Simulation summary

With r²SCAN+rVV10, we obtain for PdLaSi₃ [Cmmm] a volume of 19.2 Å³/atom.
With r²SCAN, we obtain for In₂GeP₂ [R3m] a volume of 25.2 Å³/atom.
Calculations on SbAlNAs [P3m1] with PBEsol yield a volume of 20.1 Å³/atom.
With r²SCAN, we obtain for NaLu5S8 [P2/m] a volume of 23.3 Å³/atom.
With r²SCAN, we obtain for Li₂CuC₃N₃ [Cm] a volume of 13.0 Å³/atom.
With PBE, we obtain for BeRh₂H₂ [I4/mmm] a volume of 8.4 Å³/atom.
With PBE+D3(BJ), we obtain for GeSSe [P3m1] (-1% [0001] uniaxial strain) a volume of 20.6 Å³/atom.
Experimentally, unstrained PbSe (Fm-3m) has a volume of 28.67 Å³/atom (298 K, diffraction). With PBE, we obtain for rock-salt PbSe [Fm-3m] (-1.5% biaxial strain in the (111) plane) a volume of 29.5 Å³/atom.
With r²SCAN, we obtain for CuNiLi₅Si₂ [P3m1] a volume of 13.0 Å³/atom.
With PBEsol, we obtain for CoSnO₃ (cobalt metastannate) [R32] a volume of 11.2 Å³/atom.
With optB86b-vdW, we obtain for In2SeS [R3m] a volume of 28.1 Å³/atom.
With r²SCAN, we obtain for Ni₄ScB [P6/mmm] a volume of 11.4 Å³/atom.
Experiment gives Pt (Fm-3m) a volume of 15.09 Å³/atom (diffraction). Calculations on Pt [Fm-3m] with PBEsol yield a volume of 15.0 Å³/atom.
With r²SCAN, we obtain for Ta2W3N4 [P63/mmc] a volume of 11.1 Å³/atom.
With optB86b-vdW, we obtain for ordered AlSb₀.₅As₀.₅ [R3m] a volume of 26.3 Å³/atom.
When TiPd3 (Pm-3m) is measured, the volume is 13.94 Å³/atom (diffraction). Calculations on L12 TiPd3 [Pm-3m] with PET-OMAD-S (machine-learned potential) yield a volume of 14.5 Å³/atom.
Calculations on SnLi₂GeS₄ [Cm] with r²SCAN+rVV10 yield a volume of 21.1 Å³/atom.
Calculations on Sc₃B₂NS [R3m] with r²SCAN yield a volume of 12.4 Å³/atom.
Calculations on Hg₅Ba₄O₈I₂ [P-1] with r²SCAN yield a volume of 25.2 Å³/atom.
With LDA, we obtain for Rh₃Ge₄ [I4₁/a] a volume of 15.4 Å³/atom.
Experiment gives PdCl2 (Pnnm) a volume of 23.33 Å³/atom (diffraction). Calculations on PdCl2 [Immm] with r²SCAN+rVV10 yield a volume of 23.0 Å³/atom.
With PET-OMAD-S (machine-learned potential), we obtain for Zr2ScB6 [R-3m] a volume of 10.0 Å³/atom.
Calculations on Pd₂CaP₂ [Fmmm] with PBEsol yield a volume of 16.3 Å³/atom.
With r²SCAN, we obtain for VMnBe4 [P-3m1] a volume of 9.6 Å³/atom.